DFT results

crystal & space group & case & method & remark & result & experimental value \\
\hline
Au2AgNiIn2 & C2 & - & PBEsol+DMFT & - & largest long-lived d-shell local moment in the paramagnetic state 0.138 μB; maximum instantaneous local moment of a d shell 0.988 μB; mass enhancement factor 1.350 & - \\
zinc indium tin phosphide (ZnIn₂SnP₄) & I4̄, No. 82 & - & r2SCAN+rVV10 & - & formation enthalpy -0.31 eV per atom & - \\
Pd₂SrAsP₃ & Imm2, No. 44 & - & DFT (r2SCAN) & - & DOS within ~0.2 eV of EF 0.163 states/eV per atom & - \\
Tl4PbCl6 & R-3c & - & r2SCAN+rVV10 & - & avg. Bader charge (Tl) 0.75 e; avg. Bader charge (Pb) 1.27 e; avg. Bader charge (Cl) -0.71 e & - \\
La₄NiGa₃ intermetallic & Pmm2, No. 25 & - & DFT (r2SCAN) & - & number of electrons in occupied 5d states per La atom 2.1; centre of gravity of the occupied La 5d states with respect to the Fermi energy -1.46 eV; number of electrons in occupied 4f states per La atom 0.1; centre of gravity of the occupied La 4f states with respect to the Fermi energy -1.03 eV; number of electrons in occupied 3d states per Ni atom 8.8; centre of gravity of the occupied Ni 3d states with respect to the Fermi energy -1.78 eV & - \\
UMoO5 & Pcca & - & r2SCAN+U & - & O₂ release energy 3.81 eV per molecule; first-stage gravimetric O₂ release capacity 1.9 % & - \\
rubidium gold bromide (RbAuBr₃) & C2/m, No. 12 & - & r2SCAN+rVV10 & - & formation enthalpy -0.96 eV per atom & - \\
CoI₂O₆ & P2₁, No. 4 & - & DFT (r2SCAN) & - & average Bader volume per Co atom 9.1 Å3; average Bader volume per I atom 16.5 Å3; average Bader volume per O atom 15.1 Å3 & - \\
bismuth zirconium oxide (BiZrO₄) & P1̄, No. 2 & - & DFT (r2SCAN) & - & rms atomic displacement of bismuth per Cartesian direction at 298 K 0.072 Å; rms atomic displacement of zirconium per Cartesian direction at 298 K 0.069 Å; rms atomic displacement of oxygen per Cartesian direction at 298 K 0.089 Å & - \\
Zr2MnGe2 & P4/mbm & - & DFT (r2SCAN) & - & color coordinate L* 74; color coordinate a* 1; b* value 3; metric chroma C*ab 3 & - \\
lanthanum platinum silicide (La₂Pt₃Si) & Pmm2, No. 25 & - & DFT (r2SCAN) & - & number of electrons in occupied 5d states per La atom 2.0; centre of gravity of the occupied La 5d states with respect to the Fermi energy -3.01 eV; number of electrons in occupied 4f states per La atom 0.2; centre of gravity of the occupied La 4f states with respect to the Fermi energy -2.35 eV; number of electrons in occupied 5d states per Pt atom 9.0; centre of gravity of the occupied Pt 5d states with respect to the Fermi energy -3.48 eV & - \\
Zn₃Mg₃GeSe₈ & C2/m, No. 12 & - & r2SCAN-L & doubtful: it includes the strain energy of another functional's geometry & formation enthalpy -0.76 eV per atom & - \\
ordered Mg₀.₅Hg₀.₅S & Cm, No. 8 & calculated at 300 K & DFT (r2SCAN) & - & phonon frequency below which 50% of the heat is carried 62 cm^-1; phonon frequency below which 90% of the heat is carried 156 cm^-1 & - \\
Rb2CrU3O12 & R-3m & - & r2SCAN+U shifted to the HSE06 gap & - & zero-frequency electronic refractive index 2.13; high-frequency dielectric constant ε∞ 4.54; index of refraction n for 589 nm light 2.45; long-wavelength birefringence 0.046; birefringence at 589 nm 0.037; photon energy hν at the 1 per micron onset of direct absorption 2.17 eV & - \\
Mg2Ag2Zn3 & C2/m & - & DFT (r2SCAN) & - & number of electrons in occupied 4d states per Ag atom 9.9; centre of gravity of the occupied Ag 4d states with respect to the Fermi energy -5.55 eV; number of electrons in occupied 3d states per Zn atom 10; centre of gravity of the occupied Zn 3d states with respect to the Fermi energy -7.70 eV & - \\
M-type TaLuO₄ & - & (100)-plane biaxial strain: -1% & hybrid DFT (HSE06) & - & lattice constant a 6.914 Å; unit-cell parameter b 10.76 Å; lattice constant c 4.979 Å; calculated density 9.854 g/cc; mean nearest-neighbour distance 1.954 Å; shortest Ta–neighbor distance in the first coordination shell 1.859 Å & unstrained TaLuO4 (phase not stated): density 9.75 g/cm³ \\
SiP₂ & Pa3̄, No. 205 & at the lattice parameters of GeP₂ & DFT (r2SCAN) & - & mean nearest-neighbour distance 2.288 Å; average Si-site bond length (6 nearest neighbors) 2.512 Å & - \\
Pd₂PtZn₈ intermetallic & C2/m, No. 12 & - & DFT (r2SCAN) & - & interband contribution to ε2 at 3 eV 10; interband contribution to ε2 at 5 eV 6.9 & - \\
strontium palladium aluminum silicide (Sr₃PdAl₃Si₂) & P6̄2m, No. 189 & - & DFT (r2SCAN) & - & Sr-4d N(EF) per eV per Sr atom 0.32; Pd-4d N(EF) per eV per Pd atom 0.13; Al-3p N(EF) per eV per Al atom 0.45; Si-3p N(EF) per eV per Si atom 0.35 & - \\
barium zinc selenide (Ba₂ZnSe₃) & Pnma, No. 62 & - & r2SCAN+rVV10 & - & particle elongation (Gibbs–Wulff construction) 1.09; flatness of the equilibrium crystal habit 1.051; dominant facet family's share of the equilibrium crystal shape (ECS) area 32 %; weighted surface energy γ̄ (Wulff shape) 0.57 J/m2; ΔEf (5 nm particle) -1.754 eV per atom; sphericity of the Wulff shape 0.92 & - \\
Ag2SiP2 & I-42d & holes & r2SCAN+SOC & The undoped crystal's own electrons and holes change the coefficient by 10 μV/K or more up to 10¹⁸ per cm³ at 600 K and up to 10¹⁹ at 900 K, and the second set's often at heavier doping and lower temperature too. Those values, of which some even have their sign reversed, hang on the gap, and on giving electrons and holes the same relaxation time. r2SCAN usually makes a gap too narrow. HSE06 gives these bands a gap of 0.62 eV & highest power factor normalised by the relaxation time at 300 K 7.8 ×10¹⁰ W/(m K² s); highest power factor normalised by the relaxation time at 600 K 26 ×10¹⁰ W/(m K² s); highest power factor normalised by the relaxation time at 900 K 41 ×10¹⁰ W/(m K² s) & - \\
Ti2NbC & R-3m & - & DFT (r2SCAN) & - & formation enthalpy -0.47 eV per atom & - \\
ZnTl₂GeSe₄ & I4̄2m, No. 121 & - & r2SCAN+rVV10 & - & principal component of the electric field gradient at the germanium site -0.85 ×10²¹ V/m²; asymmetry parameter η of the Ge EFG tensor 0.00; magnitude of the Ge quadrupole coupling constant 4.01 MHz; highest ν_NQR(Ge) 0.669 MHz; principal component of the electric field gradient at the selenium site 28.2 ×10²¹ V/m²; asymmetry parameter η of the Se EFG tensor 0.34 & - \\
Cr₂Pd₉Ag intermetallic & P4/mmm, No. 123 & - & DFT (r2SCAN) & - & average Bader volume per Cr atom 10.6 Å3; average Bader volume per Pd atom 15.9 Å3; average Bader volume per Ag atom 15.0 Å3 & - \\
Se₅S & P2/c, No. 13 & - & DFT (r2SCAN) & - & formation enthalpy 0.03 eV per atom & - \\
Sc₅PtZn₄ intermetallic & P4/mmm, No. 123 & - & DFT (r2SCAN) & - & R(450 nm) 42 %; R(550 nm) 47 %; R(633 nm) 49 %; R(650 nm) 50 % & - \\
ScIr3Si7 & R-3c & - & DFT (r2SCAN) & - & vibrational Helmholtz free energy at 50 K 48 meV per atom; vibrational Helmholtz free energy at 100 K 47 meV per atom; vibrational Helmholtz free energy at 200 K 35 meV per atom; vibrational Helmholtz free energy at 298 K 15 meV per atom; vibrational Helmholtz free energy at 600 K -87 meV per atom; vibrational Helmholtz free energy at 1000 K -280 meV per atom & - \\
lithium yttrium plutonium sulfide (Li₄YPu₃S₈) & R3̄m, No. 166 & - & DFT (r2SCAN) & - & bandgap calculated with spin–orbit coupling (SOC) 0.59 eV & - \\
Sc₄MnRu₃ intermetallic & I4/mmm, No. 139 & - & DFT (r2SCAN) & - & largest sphere-integrated spin magnetisation 3.90 μB & - \\
cubic titanium nitride (100) on top of cubic iron monosilicide (110), lattice match 3 & - & - & r2SCAN+rVV10 & - & shortest distance across the interface 1.84 Å; interfacial dipole -2.43 eV & - \\
sodium tungsten oxide (Na₂W₂O₇) & Cmce, No. 64 & - & r2SCAN+rVV10 & - & cell volume per atom 14.1 Å³/atom & volume 14.36 Å³/atom (diffraction) \\
tetragonal MnIr (112) on top of post-perovskite CaPtO₃ (110) & - & - & r2SCAN+rVV10 & this method failed a lab check: work of separation & work of separation per unit area 3.62 J/m2 & - \\